Simulation summary

We ran HSE06 on CsPSSe2 [Immm, orthorhombic] (uniaxially strained by +0.8% along [100]) and found that its lowest optical phonon at the zone centre (negative if imaginary) is 28.97 cm⁻¹.

When Co2VSn [Fm-3m] is calculated with r²SCAN + spin-orbit coupling, the orbital moments (spins along a, Co) is 0.032 μB and the orbital moments (spins along a, V) is -0.002 μB.

We ran rVV10 on AlCuNiSr [R3m, rhombohedral] and found that its density of states within about 0.2 eV of the Fermi level is 0.556 states/eV per atom and its mean Fermi velocity is 5.565 10⁵ m/s.

When Cr2Tl2AsS6 [C2/m, monoclinic] is calculated with r2SCAN, the Neel temperature is 573 K, the mean field temperature is 1080 K, the Curie Weiss temperature is 1070 K and the magnon bandwidth is 343 meV.

When Y2Ba3O5F2 [I4/mmm, tetragonal] is calculated with r2SCAN, the hole mass (in the ab plane) is 0.92 m_e.

We ran r2SCAN on InAu2Ho2 [P4/mbm, tetragonal] and found that its field gradient Vzz (In) is 7.03 ×10²¹ V/m², its field gradient's asymmetry (In) is 0.00, its quadrupole coupling size (In) is 131 MHz and its highest NQR line (In) is 21.9 MHz.

We ran r²SCAN with HSE06 band edges on Ga vacancy in perovskite YGaO3 [Pnma] (remark: further charges may be stable) and found that its transition level above valence band (+1/-2) is 1.44 eV, its transition level below conduction band (+1/-2) is 4.38 eV, its transition level above valence band (-2/-3) is 1.78 eV and its transition level below conduction band (-2/-3) is 4.03 eV.

We ran r2SCAN on Co9FeNb2 [P4/mmm, tetragonal] and found that its plasma frequency is 3.37 eV, its rms Fermi velocity is 3.37 ×10⁵ m/s, its resistivity times mean free path is 16.4 ×10⁻¹⁶ Ω m², its lowest plasma frequency is 2.61 eV, its highest plasma frequency is 3.70 eV and its resistivity times mean free path along best axis is 13.3 ×10⁻¹⁶ Ω m².

When an Al dopant on a Zr site (Al_Zr) in ordered Hf0.5Zr0.5O2 [Pc, monoclinic] (ordered alloy phase) is calculated with HSE06 (remark: the host may rearrange around Al_Zr(+1)), the transition level above valence band (+1/0) is 0.52 eV and the transition level below conduction band (+1/0) is 5.06 eV.

We ran r2SCAN on YbRb2P2O7 [C2/c, monoclinic] and found that its formation energy is -2.69 eV per atom.

When EuPd3B [Pm-3m] is calculated with r2SCAN, the elongation of the equilibrium shape is 1, the flatness of the equilibrium shape is 1, the mean surface energy of the equilibrium shape is 0.988 J/m² and the formation energy of a 5 nm particle is -0.383 eV per atom.

We ran r²SCAN+rVV10 with HSE06 band edges on LiCl(100) (Fm-3m) deposited on CsS(101) (Immm), coincidence cell 2 and found that its valence offset (film less substrate) is -4.05 eV and its conduction offset (film less substrate) is 1.14 eV.

We ran r²SCAN + spin-orbit coupling on CuBaAsS3 [Pbam, orthorhombic] and found that its r2SCAN gap with the coupling is 1.43 eV.

When SnAg2H6 [P-3m1, trigonal] is calculated with r2SCAN, the lowest optical phonon at the zone centre (negative if imaginary) is -265.2 cm⁻¹.

We ran r²SCAN+U on Cr2ZnO4 [Fd-3m, cubic] and found that its volume is 10.3 Å³ per atom. As measured, it has a volume of 10.32 Å³/atom (298 K, diffraction).

We ran r2SCAN on CuNi3 [R-3m, rhombohedral] and found that its shear modulus is 91.9 GPa, its Young's modulus is 240 GPa, its Poisson ratio is 0.30, its density is 9.28 g/cm³, its hydrostatic bulk modulus is 204 GPa and its universal anisotropy index is 1.0.

When the ZnCdSe (81.25% Zn)/HgMgS (6.25% Hg) interface on GaAs(001) is calculated with HSE06 + spin-orbit coupling, the electron barrier from the first layer into the second is 0.362 eV, the hole barrier from the first layer into the second is 1.381 eV, the computed first layer's gap is 2.067 eV and the computed second layer's gap is 3.809 eV.

We ran r2SCAN on Ir2YBa3O9 [P63/mmc, hexagonal] and found that its electrons per atom (filled shells, Ba 5p) is 5.9, its band centre from the Fermi level (filled shells, Ba 5p) is -12.14 eV, its electrons per atom (filled shells, Y 4d) is 1.3, its band centre from the Fermi level (filled shells, Y 4d) is -3.74 eV, its electrons per atom (filled shells, Ir 5d) is 6.5 and its band centre from the Fermi level (filled shells, Ir 5d) is -4.26 eV.

We ran r²SCAN+rVV10 with HSE06 band edges on C on P's site in SrCaP2 [P-62m] (site 4h at 1/3 2/3 0.31) and found that its zero phonon line (hole capture at charge -1) is 0.97 eV, its relaxation energy (hole capture at charge -1) is 0.35 eV, its mean phonon energy (hole capture at charge -1) is 35 meV, its lower bound on the Huang Rhys factor (hole capture at charge -1) is 10.1, its classical barrier to nonradiative capture (hole capture at charge -1) is 0.27 eV and its emission peak if radiative (hole capture at charge -1) is 0.62 eV.

When TlZnGd [P63/mmc, hexagonal] is calculated with r2SCAN, the states at the Fermi level per eV per atom of its element (Gd 5d) is 0.75, the states at the Fermi level per eV per atom of its element (Gd 4f) is 0.049, the states at the Fermi level per eV per atom of its element (Zn 3d) is 0.011, the states at the Fermi level per eV per atom of its element (Tl 6s) is 0.010 and the states at the Fermi level per eV per atom of its element (Tl 6p) is 0.36.

We ran r2SCAN on ZrNiZn2 [F-43m] and found that its absorption of a small sphere in water (400 to 700 nm) is 13 μm²/μm³ and its absorption of a small sphere in water (700 to 1350 nm) is 4.3 μm²/μm³.

We ran r²SCAN + spin-orbit coupling on NpLa3O8 [Cmcm, orthorhombic] and found that its valence spin splitting is 0.00 meV, its valence spin splitting coefficient α is 0.00 eV Å, its conduction spin splitting is 0.00 meV and its conduction spin splitting coefficient α is 0.00 eV Å.

When ZrHfMg2N4 [P2/m, monoclinic] is calculated with r2SCAN, the energy above hull is 13 meV/atom, the cohesive energy is 5.96 eV/atom, the density is 6.85 g/cm³ and the formation energy with spin-orbit coupling is -1.631 eV/atom.

When Ni2CrV3P6O24 [P1, triclinic] is calculated with HSE06, the sizes of the largest moments within atomic spheres (Cr) is 2.41 μB, the sizes of the largest moments within atomic spheres (Ni) is 1.78 μB and the sizes of the largest moments within atomic spheres (V) is 1.50 μB.